Simulation summary

Formula, Space group, Case, Functional, Remark, Result, expt.
CuMg2, Pnma, "wavelength: 633, thickness: 10", r2SCAN meta-GGA, -, least plasma energy over polarisations 6.86 eV; reflectance at 633 nm 81 %; plasmonic quality −ε1/ε2 at 633 nm 1.52; lightness L* 92; redness a* 0.00; yellowness b* 1, -
B1 CsH, -, -, DFT (PBEsol), -, Poisson's ratio (Hill average) 0.205; longitudinal speed of sound in a polycrystal 2.366 km/s; transverse speed of sound in a polycrystal 1.442 km/s; elastic Debye temperature 151.5 K, -
WMn2F7, P-1, -, r²SCAN+U, -, theoretical least direct gap 3.07 eV, -
Al2MgO4 spinel, -, -3% uniaxial strain along [001], PET-OMAD-S (machine-learned potential), -, mean lattice thermal conductivity at 300 K 30.39 W/(m K); lattice thermal conductivity across the c axis at 300 K 30.15 W/(m K); lattice thermal conductivity along the c axis at 300 K 30.87 W/(m K); mean lattice thermal conductivity at 300 K with a single isotope of each element 30.74 W/(m K), "unstrained Al2MgO4 (Fd-3m): thermal conductivity = 15 W/(m K) (ceramic); unstrained Al2MgO4 (spinel, Fd-3m): thermal conductivity = 14.6 W/(m K) (300 K), thermal conductivity = 0.15 W/(cm K) (single crystal, 298 K)"
ZrHf2C3, P-3m1, -, r2SCAN meta-GGA, -, "density of states within about 0.2 eV of the Fermi level 0.123 states/eV per atom; Drude plasma energy (mean over directions) 3.536 eV; Drude plasma energy (in the basal plane) 3.551 eV; Drude plasma energy (along c) 3.504 eV; resistivity times mean free path, ρλ (mean over directions) 29.04 10⁻¹⁶ Ω m²; resistivity times mean free path, ρλ (in the basal plane) 28.84 10⁻¹⁶ Ω m²", -
BiLaBa2O6, C2/m, -, HSE06 hybrid DFT, -, theoretical least direct gap 3.70 eV, band gap = 1.6 eV (optical absorption)
Ba3Fe2O9H4, P1, -, r²SCAN+rVV10, -, largest atomic moment 3.66 μB; magnetisation 0.00 T; lead of parallel spins over the best other order -3 meV per magnetic atom, -
TaO(PO4), Cc, -, r2SCAN meta-GGA, -, density 5.45 g/cm³; energy above competing phases 20 meV/atom; cohesive energy 6.44 eV/atom, -
Ca2NBr, R-3m, -, HSE06 hybrid DFT, -, theoretical least direct gap 3.55 eV, -
Na6Si2O7, P-1, -, r2SCAN meta-GGA, -, formation energy -2.38 eV per atom, Na6Si2O7 (phase not stated): formation enthalpy = -3632 kJ/mol (298 K)
(010) LiSbSe2 surface, Cm, 8.6 Å film, HSE06@PBE, -, surface ionization energy 5.22 eV, -
OsNaK2O6, Fmm2, -, r2SCAN meta-GGA, -, magnetic moment 0.00 μB per atom, -
PtGeS, Pca2_1, temperature: 300, Boltzmann equation in r²SCAN, -, "mean lattice thermal conductivity in r2SCAN at 300 K 22.8 W/(m K); lattice thermal conductivity in its worst direction at 300 K by the Boltzmann equation in r2SCAN 19.07 W/(m K); ratio of the best direction's lattice thermal conductivity to the worst's at 300 K by the Boltzmann equation in r2SCAN 1.36; mean width of the phonons, as a share of their frequency, at 300 K by the Boltzmann equation in r2SCAN 0.3 %; share of the lattice thermal conductivity that is tunnelling between modes at 300 K by the Boltzmann equation in r2SCAN 0.0 %", -
PbCa3O, Pm-3m, on the lattice of Ba3PbO, HSE06 hybrid DFT, -, theoretical band gap 0.00 eV, -
BN, P-6m2, -, r2SCAN meta-GGA, -, density 2.03 g/cm³; energy above competing phases 8 meV/atom; cohesive energy 6.86 eV/atom, "BN (phase not stated): density = 2.27 g/cm³ (theoretical density), cohesive energy = 1299 kJ/mol, or 6.732 eV per atom (heats of formation)"
InAl3P2As2, P-4m2, -, PET-OMAD-S (machine-learned potential), -, mean lattice thermal conductivity at 300 K 14.88 W/(m K); lattice thermal conductivity across the c axis at 300 K 17.92 W/(m K); lattice thermal conductivity along the c axis at 300 K 8.822 W/(m K); mean lattice thermal conductivity at 300 K with a single isotope of each element 14.90 W/(m K), -
Sc2Ge2S5, P-3m1, "free-standing 2D crystal, 1 layer", rev-vdW-DF2, -, surface electron affinity 5.18 eV, -
alpha-alane (AlH3), -, "(11-20) surface plane, 9.0 Å film", DFT (PBE), -, surface electron affinity 4.63 eV, -
BiRbF6, R-3, -, r2SCAN meta-GGA, -, volume 26.3 Å³ per atom, -
CoRh, P-6m2, -, DFT (PBE), doubtful: it includes the strain energy of another functional's geometry, formation energy 0.06 eV per atom, -
Ti3Nd4O12, R-3, -, DFT (PBEsol), without LO-TO splitting, highest zone-center phonon 757 cm⁻¹, -
NaCl-type BaS, -, -, PBE+D3, -, mean electronic relative permittivity 4.805; long-wavelength refractive index (mean over directions) 2.192; birefringence (extraordinary less ordinary index) 0.000, "electronic permittivity = 4.64 (rock-salt), refractive index = 2.155 (at 589 nm)"
RuFeLiO4, Imma, -, r2SCAN meta-GGA, -, magnetic moment 0.43 μB per atom, -
AlBP2, P3m1, +0.5% biaxial strain in the (11-20) plane, DFT (PBE), -, volume 16.2 Å³ per atom, -
PtPdMg2Ba, I4mm, -, PBEsol with the coupling to phonons, -, Sommerfeld coefficient γ 5.61 mJ/(mol K²), -
cerussite (PbCO3), -, -, DFT (PBE), -, density 6.28 g/cm³; energy above competing phases -65 meV/atom; cohesive energy 5.43 eV/atom, "density = 6.55 g/cm³ (cerussite, aragonite type, specific gravity), cohesive energy = 2358.3 kJ/mol, or 4.8884 eV per atom (298 K)"
CmNi2GeP, I4mm, -, r2SCAN meta-GGA, -, volume 15.3 Å³ per atom, -
InScRb2F6, Fm-3m, -, r2SCAN meta-GGA, -, formation energy -3.25 eV per atom, -
Ag2Li3H2, R-3m, -, vdW-DF3-opt2, -, volume 11.6 Å³ per atom, -
Cs2KYBr6, C2/c, -, r²SCAN+rVV10, -, formation energy -2.10 eV per atom, -
GaBeCuCl6, Cc, -, r2SCAN meta-GGA, -, magnetic moment 0.00 μB per atom, -
Al2ZnO4 spinel, Fd-3m, "+2.4% uniaxial strain along [001], other dimensions held", HSE06@PBE, -, theoretical band gap 5.74 eV, -